formula	symmetry	case	functional	remark	result	measured
tychite (Na6Mg2(CO3)4(SO4))	-	300 K	r2SCAN meta-GGA	-	lattice thermal conductivity 1.5 W/(m K); isotopically pure lattice thermal conductivity 1.5 W/(m K); lattice thermal conductivity in 100 nm grains 1.3 W/(m K); lattice thermal diffusivity 0.61 mm²/s; isochoric heat capacity 2.41 MJ/(m³ K)	-
gamma-manganese(III) oxyhydroxide	-	300 K	r²SCAN+U	-	lattice thermal conductivity (a) 19 W/(m K); lattice thermal conductivity (b) 9.9 W/(m K); lattice thermal conductivity (c) 20 W/(m K)	-
Co2MnGe	Fm-3m	at 600 K	r2SCAN meta-GGA	metallic, and in good metals electrons carry most of the heat; by PBEsol, their part is 67 W/(m K) at 300 K; the lattice part leaves out scattering by electrons, so may be too high	lattice thermal conductivity 14 W/(m K); isotopically pure lattice thermal conductivity 15 W/(m K); lattice thermal conductivity in 100 nm grains 12 W/(m K); lattice thermal diffusivity 4.1 mm²/s; isochoric heat capacity 3.52 MJ/(m³ K); heat capacity weighted anharmonic linewidth percent of frequency 0.91	-
hexagonal GdUH2I4	P-6m2	300 K	r²SCAN+rVV10	-	lattice thermal conductivity (a) 7.9 W/(m K); lattice thermal conductivity (b) 7.9 W/(m K); lattice thermal conductivity (c) 0.77 W/(m K)	-
monoclinic Sn2WO5	P2_1/c	300 K	r²SCAN+rVV10	-	lattice thermal conductivity 1.2 W/(m K); isotopically pure lattice thermal conductivity 1.2 W/(m K); lattice thermal conductivity in 100 nm grains 0.99 W/(m K); lattice thermal diffusivity 0.58 mm²/s; isochoric heat capacity 2.00 MJ/(m³ K); heat capacity weighted anharmonic linewidth percent of frequency 3.5	-
orthorhombic La2TiS5	Pnma	300 K	r2SCAN meta-GGA	-	lattice thermal conductivity 2.1 W/(m K); isotopically pure lattice thermal conductivity 2.2 W/(m K); lattice thermal conductivity in 100 nm grains 1.6 W/(m K); lattice thermal diffusivity 1.2 mm²/s; isochoric heat capacity 1.80 MJ/(m³ K); heat capacity weighted anharmonic linewidth percent of frequency 2.0	-
Ca2BiNbO6	Cmc21	at 300 K	r2SCAN meta-GGA	-	lattice thermal conductivity 1.2 W/(m K); isotopically pure lattice thermal conductivity 1.2 W/(m K); lattice thermal conductivity in 100 nm grains 1.1 W/(m K); lattice thermal diffusivity 0.57 mm²/s; isochoric heat capacity 2.16 MJ/(m³ K); heat capacity weighted anharmonic linewidth percent of frequency 6.8	-
VO2(M1)	P21/c	at 300 K	r²SCAN+U	-	lattice thermal conductivity (a) 5.8 W/(m K); lattice thermal conductivity (b) 4.7 W/(m K); lattice thermal conductivity (c) 5.3 W/(m K)	thermal conductivity = 3.5 W/(m K) (polycrystal, 99% dense, 295 K, laser flash)
triclinic SrMn2(P2O7)2	P-1	300 K	r²SCAN+U	-	lattice thermal conductivity (a) 3.0 W/(m K); lattice thermal conductivity (b) 2.8 W/(m K); lattice thermal conductivity (c) 2.1 W/(m K)	-
EuSbO4	P21/c	at 300 K	r2SCAN meta-GGA	-	lattice thermal conductivity (a) 3.7 W/(m K); lattice thermal conductivity (b) 6.4 W/(m K); lattice thermal conductivity (c) 6.7 W/(m K)	-
monoclinic AgAuP3	C2/m	300 K	r2SCAN meta-GGA	-	lattice thermal conductivity 2.7 W/(m K); isotopically pure lattice thermal conductivity 2.7 W/(m K); lattice thermal conductivity in 100 nm grains 2.2 W/(m K); lattice thermal diffusivity 1.4 mm²/s; isochoric heat capacity 1.87 MJ/(m³ K); heat capacity weighted anharmonic linewidth percent of frequency 3.7	-
rhombohedral zirconium(IV) selenide (ZrSe2)	R-3m	600 K	r²SCAN+rVV10	-	lattice thermal conductivity (a) 5.2 W/(m K); lattice thermal conductivity (b) 5.2 W/(m K); lattice thermal conductivity (c) 1.1 W/(m K)	-
orthorhombic KNaTe	Pnma	300 K	r²SCAN+rVV10	-	lattice thermal conductivity 1.3 W/(m K); isotopically pure lattice thermal conductivity 1.4 W/(m K); lattice thermal conductivity in 100 nm grains 1.0 W/(m K); lattice thermal diffusivity 1.1 mm²/s; isochoric heat capacity 1.22 MJ/(m³ K); heat capacity weighted anharmonic linewidth percent of frequency 2.5	-
orthorhombic Hf3AlN	Cmcm	600 K	r2SCAN meta-GGA	metallic, and in good metals electrons carry most of the heat; by r2SCAN, their part is 24 W/(m K) at 300 K; the lattice part leaves out scattering by electrons, so may be too high	lattice thermal conductivity (a) 11 W/(m K); lattice thermal conductivity (b) 6.0 W/(m K); lattice thermal conductivity (c) 9.3 W/(m K)	-
monoclinic ZrTeO5	C2/c	300 K	r2SCAN meta-GGA	-	lattice thermal conductivity (a) 20 W/(m K); lattice thermal conductivity (b) 11 W/(m K); lattice thermal conductivity (c) 10 W/(m K)	-
orthorhombic MgCoSiO4	Pnma	300 K	r²SCAN+U	-	lattice thermal conductivity 6.9 W/(m K); isotopically pure lattice thermal conductivity 7.0 W/(m K); lattice thermal conductivity in 100 nm grains 5.1 W/(m K); lattice thermal diffusivity 2.5 mm²/s; isochoric heat capacity 2.74 MJ/(m³ K); heat capacity weighted anharmonic linewidth percent of frequency 1.6	-